First-principles data

Zr6Ge2B in P-62m by r²SCAN -> D(EF) 0.69 per eV per atom
InP/In₀.₆₈₇₅Ga₀.₃₁₂₅As₀.₃₁₂₅P₀.₆₈₇₅ interface on InP(001) by HSE06+SOC -> CBO (In₀.₆₈₇₅Ga₀.₃₁₂₅As₀.₃₁₂₅P₀.₆₈₇₅ − InP) -0.077 eV, VBO (InP − In₀.₆₈₇₅Ga₀.₃₁₂₅As₀.₃₁₂₅P₀.₆₈₇₅) -0.221 eV, theoretical bandgap of InP 1.384 eV, theoretical bandgap of In₀.₆₈₇₅Ga₀.₃₁₂₅As₀.₃₁₂₅P₀.₆₈₇₅ 1.086 eV
Ge₄S₆TeSe, freestanding sheet by PBEsol -> E_form -0.21 eV/atom
MgNiAl2 in Cmcm by r²SCAN -> bulk modulus B 94 GPa
C9H6S2 in P-1 by HSE06 -> theoretical minimum vertical gap between the valence and conduction bands 2.48 eV, theoretical band gap including spin-orbit coupling 2.48 eV
hexagonal cesium cadmium chloride by r2SCAN and r2SCAN+rVV10 -> ε∞ 3.09, ionic permittivity 5.37, index of refraction 1.76, optical anisotropy Δn 0.014, R (below Eg) 0.076, optical polarizability 14.2 Å³ per formula unit [measured: refractive index 1.75 (at 589 nm, along c, grain immersion in white light)]
melt-quenched amorphous 59Ta₂O₅·41Bi₂O₃ by r2SCAN+rVV10 (remark: a learned potential made the glass) -> phonon heat capacity Cv(100 K) in the harmonic approximation 0.129 J/g·K, phonon heat capacity Cv(150 K) in the harmonic approximation 0.178 J/g·K, phonon heat capacity Cv(200 K) in the harmonic approximation 0.216 J/g·K, phonon heat capacity Cv(250 K) in the harmonic approximation 0.244 J/g·K, phonon heat capacity Cv(300 K) in the harmonic approximation 0.264 J/g·K, phonon heat capacity Cv(400 K) in the harmonic approximation 0.291 J/g·K
B1 aluminum nitride, -1.5% strain applied along the [001] axis by HSE06 -> me* 0.38 m₀
CaInAlF₆ in P312 by r²SCAN -> dE_g/dP -110 meV/GPa, theoretical band gap volume deformation potential 3.16 eV, theoretical hydrostatic deformation potential of the lowest direct gap (dE/d ln V) 2.91 eV, bulk modulus 28.9 GPa
Y₂ScZnN in P4/mmm by r²SCAN -> shortest Sc–N bond length 2.18 Å, shortest Y–N bond length 2.40 Å, shortest Y–Zn bond length 3.24 Å
Mg₂SnTe₄ in I4̄2m by BLYP+D3(BJ) -> theoretical lowest direct band-gap energy E_dir 0.495 eV
CaPt3Cu2 in P6/mmm, neutral Ca-on-Cu antisite, 36-atom cell, from the pure elements by HSE06 (remark: doubtful: it includes the strain energy of another functional's geometry) -> defect formation enthalpy ΔHf -0.03 eV
LiPdIO₆ in P3̄1c by r²SCAN -> shortest I–O bond length 1.90 Å, shortest Pd–O bond length 1.99 Å, shortest Li–O bond length 2.23 Å
Hg₂SnSiAs₄ in I4̄, absolute temperature 300 K by r2SCAN+rVV10 -> 50% thermal conductivity accumulation frequency at 100 nm grain size 39 cm-1, 90% thermal conductivity accumulation frequency at 100 nm grain size 95 cm-1
La₆TiGe₂S₁₄ in P3 by HSE06 -> theoretical energy gap 1.42 eV
BiInTe in Pnma by r2SCAN+rVV10, harmonic -> softest optical mode frequency at the Γ point (r2SCAN, negative for an unstable mode) 25 cm-1, frequency of the top phonon branch at Γ at the r2SCAN level, ignoring LO-TO splitting 178 cm-1, lowest wavenumber of the cell-doubling phonons calculated with r2SCAN (negative if imaginary) 15 cm-1, r²SCAN minimum phonon frequency (negative if imaginary, otherwise set to 0) 0 cm-1, maximum phonon frequency (r2SCAN) 178 cm-1, first moment of the normalized r2SCAN phonon density of states 94 cm-1
BaNiSe₃ in P6₃/mmc by PET-OMAD-S (machine-learned potential) -> frequency of the lowest Γ-point optical mode (negative values denote imaginary frequencies) 36.06 cm-1
Bi₂(SeO₃)₂(SeO₄) in C2/c, inner-shell 4f electrons of Bi atoms, reference: bismuth, in space group 166 by r²SCAN -> binding energy relative to the valence band maximum 157.45 eV, core-level binding energy shift 0.45 eV, initial-state shift -1.07 eV, screening contribution to the core-level shift 1.51 eV
K₃PtH₅ in P4/mbm, CB electrons by r2SCAN+SOC -> S (900 K, doping 1e+18 cm⁻³) -754 uV/K, S (900 K, doping 1e+19 cm⁻³) -555 uV/K, S (900 K, doping 1e+20 cm⁻³) -357 uV/K, S (900 K, doping 1e+21 cm⁻³) -160 uV/K
K5CuAs2 in R-3m by r2SCAN+rVV10 shifted to the HSE06 gap -> real part of the refractive index at 589 nm with the electric field perpendicular to c 2.65, nc(589 nm) 3.40
SrPb₅Br₁₂ in C2/m by r2SCAN+rVV10 -> n(Pb 6s) per atom summed over filled states 2.0, DOS-weighted average of E − E_VBM over occupied Pb 6s states -6.34 eV, n(Pb 6p) per atom summed over filled states 1.4, n(Br 4p) per atom summed over filled states 5.4, DOS-weighted average of E − E_VBM over occupied Br 4p states -1.60 eV
AgZn₂In₂ in C2/c by r²SCAN -> theoretical energy gap 0.00 eV
Sr₂CuZnO₂Se₂ in P3m1, absolute temperature 300 K by r²SCAN -> phonon thermal conductivity 3.8 W m-1 K-1, lattice thermal conductivity without isotope scattering 3.8 W m-1 K-1, phonon thermal conductivity for a grain size of 100 nm 2.8 W m-1 K-1, thermal diffusivity due to phonons 2.0 mm²/s, isochoric heat capacity Cv 1.86 MJ/(m³ K), anharmonic phonon linewidth as a percentage of phonon frequency (weighted by heat capacity) 1.8
inverse spinel NiFe2O4 in Imma by HSE06+D3 (remark: D3 may have made this false; in the model cell's axes, which needn't be the real crystal's) -> elastic stiffness constant C11 337 GPa, elastic stiffness constant C12 140 GPa, elastic stiffness constant C13 163 GPa, elastic stiffness constant C33 289 GPa, elastic stiffness constant C44 88.8 GPa, elastic stiffness constant C66 63.3 GPa